DFT results

Calculations on InTi4O2S (No. 187) (keeping the Ti4InN2S lattice) with LDA (VWN) yield a D(E) averaged from about 0.2 eV below to about 0.2 eV above EF of 0.687 states/eV per atom.
Calculations on C8H18BrNO2SZn (No. 2) with r2SCAN+rVV10 yield a hole band mass in a direction inclined at 19° to [100] of 6.0 m₀, an effective hole mass 14° away from the [110] direction of 10 m₀ and a valence-band hole effective mass at an angle of 11° to the reciprocal axis c* of 47 m₀.
Calculations on K3CmV2O8 (No. 11) with r2SCAN yield a total moment μ_tot of 0.00 μB per formula unit.
With r2SCAN+U shifted to the HSE06 gap, we obtain for PbVF6 (P-1) a n(0) of 1.68, an electronic part of the relative permittivity (εel) of 2.82, an index of refraction n for 589 nm light of 1.71, a long-wavelength refractive-index anisotropy of 0.041, a birefringence value (Δn) at λ = 589 nm of 0.051 and an Abbe number of 29.
With r2SCAN, we obtain for In2NiY (No. 63) an unscreened plasma frequency of 3.7 eV, a root mean square electron velocity on the Fermi surface of 0.52 ×10⁶ m/s, an electron–phonon coupling-weighted log-average phonon energy ħω_log of 13 meV, a ħω̄_2 of 15 meV, an Eliashberg function moment 2∫ω α²F(ω) dω of 58 meV² and a median phonon energy weighted by α²F(ω)/ω of 13 meV.
Calculations on Mn3MgCuO8 (No. 12) with r2SCAN+U yield a μ_0M_s of 0.65 T.
Calculations on amorphous 57Ta2O5–43La2O3 (mol%) with r2SCAN (remark: a learned potential made the glass) yield a static dielectric constant ε0 of 20.311.
With r2SCAN+U, we obtain for ThMn2O6 (No. 12) an E_f of -2.60 eV/atom.
In experiments on ZnO (P63mc), the thermal conductivity is 60 W/(m K) (300 K). Calculations on wurtzite ZnO with Boltzmann equation in r2SCAN yield a fraction of the phonon thermal conductivity carried by interband tunneling at room temperature (r2SCAN BTE) of 0.20 %, an anisotropy factor κ_lat(max)/κ_lat(min) at room temperature from the BTE with the r2SCAN meta-GGA of 1.14, a minimum over directions of the lattice thermal conductivity κl at room temperature from r2SCAN Boltzmann transport of 46.45 W/m·K, a r2SCAN Boltzmann-equation mean phonon linewidth relative to frequency at room temperature of 0.77 % and a κl,avg at room temperature (r²SCAN) of 48.6 W/m·K.
With HSE06, we obtain for NiCoY2 (No. 123) a D(E) averaged from about 0.2 eV below to about 0.2 eV above EF of 0.462 states/eV per atom, a degree of spin polarisation around EF of 25.62 %, a shear modulus (VRH average) of 45.05 GPa, an E_VRH of 109.9 GPa, an elastic modulus C11 of 127.5 GPa and an elastic modulus C12 of 47.49 GPa.
Calculations on AgH3NI (No. 11) with PBEsol yield an ω_max(Γ) of the simulation cell of 3377 1/cm.
With r2SCAN+rVV10, we obtain for PrOI (No. 129) a vibrational free energy F_vib at T = 50 K of 38 meV atom⁻¹, a vibrational free energy F_vib at T = 100 K of 33 meV atom⁻¹, a vibrational free energy F_vib at T = 200 K of 12 meV atom⁻¹, a vibrational free energy F_vib at T = 298 K of -18 meV atom⁻¹, a vibrational free energy F_vib at T = 600 K of -152 meV atom⁻¹ and a vibrational free energy F_vib at T = 1000 K of -388 meV atom⁻¹.